PBEsol run on hexagonal close-packed titanium finished: elastic stiffness c13 = 82.42 GPa, elastic stiffness c33 = 199.3 GPa, elastic stiffness c44 = 41.87 GPa, isotropically averaged Drude plasma energy = 3.927 eV, basal-plane Drude plasma energy ħω_p = 3.898 eV, Drude ħω_p (c-axis component) = 3.983 eV [observed: C13 = 69 GPa (hcp), C33 = 181 GPa (α (hcp), single crystal, 298 K), C44 = 46.7 GPa (hcp), plasma energy = 2.52 eV (Drude fit by eye to infrared optical constants)]
r2SCAN run on HfTiCN (P3m1) finished: elastic stiffness c13 = 94.83 GPa, elastic stiffness c33 = 588.2 GPa, elastic stiffness c44 = 100.6 GPa, isotropically averaged Drude plasma energy = 4.314 eV, basal-plane Drude plasma energy ħω_p = 3.629 eV, Drude ħω_p (c-axis component) = 5.432 eV
PBE run on ScInN2 (R3m) finished: elastic stiffness c13 = 81.59 GPa, elastic stiffness c33 = 220.8 GPa, elastic stiffness c44 = 36.04 GPa, ν_VRH = 0.343, speed of sound (longitudinal, polycrystalline) = 6.166 km/s, isotropic aggregate VS = 3.018 km/s
PBEsol run on zinc metasilicate (ZnSiO3) (R-3c) finished: elastic stiffness c13 = 71.76 GPa, elastic stiffness c33 = 146.6 GPa, elastic stiffness c44 = 28.20 GPa, ν_VRH = 0.351, speed of sound (longitudinal, polycrystalline) = 6.393 km/s, isotropic aggregate VS = 3.061 km/s
PBEsol run on NbRuCo2 (P4/mmm) finished: elastic stiffness c13 = 199.8 GPa, elastic stiffness c33 = 397.2 GPa, elastic stiffness c44 = 184.3 GPa, isotropically averaged Drude plasma energy = 5.410 eV, basal-plane Drude plasma energy ħω_p = 5.157 eV, Drude ħω_p (c-axis component) = 5.883 eV
PBE run on TaMo2 (I4/mmm), using the WMo2 cell parameters finished: elastic stiffness c13 = 185.1 GPa, elastic stiffness c33 = 463.4 GPa, elastic stiffness c44 = 111.6 GPa, ν_VRH = 0.308, speed of sound (longitudinal, polycrystalline) = 5.840 km/s, isotropic aggregate VS = 3.075 km/s
PBEsol run on Ga3P2As (I-4m2) finished: elastic stiffness c13 = 56.04 GPa, elastic stiffness c33 = 125.1 GPa, elastic stiffness c44 = 62.51 GPa, ν_VRH = 0.241, empirically estimated Vickers hardness = 7.488 GPa, speed of sound (longitudinal, polycrystalline) = 5.636 km/s
PBEsol run on MgCdSe2 (P3m1) finished: elastic stiffness c13 = 35.74 GPa, elastic stiffness c33 = 75.20 GPa, elastic stiffness c44 = 12.70 GPa, ν_VRH = 0.366, speed of sound (longitudinal, polycrystalline) = 3.907 km/s, isotropic aggregate VS = 1.794 km/s
PBEsol run on D022 NbAl3 (I4/mmm) finished: elastic stiffness c13 = 50.42 GPa, elastic stiffness c33 = 284.8 GPa, elastic stiffness c44 = 110.2 GPa, ν_VRH = 0.176, speed of sound (longitudinal, polycrystalline) = 7.813 km/s, isotropic aggregate VS = 4.900 km/s
PBEsol run on alpha-magnesium finished: elastic stiffness c13 = 21.29 GPa, elastic stiffness c33 = 68.47 GPa, elastic stiffness c44 = 18.84 GPa, isotropically averaged Drude plasma energy = 7.737 eV, basal-plane Drude plasma energy ħω_p = 7.543 eV, Drude ħω_p (c-axis component) = 8.111 eV [observed: C13 = 21.7 GPa (single crystal, 298 K, adiabatic, ultrasonic pulse), C33 = 59.4 GPa (hexagonal, single crystal), C44 = 16.4 GPa (experimental value quoted from the AIP Handbook)]
PBEsol run on GaAl2SbAs2 (I-4m2) finished: elastic stiffness c13 = 47.26 GPa, elastic stiffness c33 = 97.03 GPa, elastic stiffness c44 = 44.50 GPa, ν_VRH = 0.265, empirically estimated Vickers hardness = 5.365 GPa, speed of sound (longitudinal, polycrystalline) = 5.028 km/s
PBEsol run on TaAlN2 (P3m1) finished: elastic stiffness c13 = 163.3 GPa, elastic stiffness c33 = 419.8 GPa, elastic stiffness c44 = 46.30 GPa, isotropically averaged Drude plasma energy = 3.617 eV, basal-plane Drude plasma energy ħω_p = 3.546 eV, Drude ħω_p (c-axis component) = 3.756 eV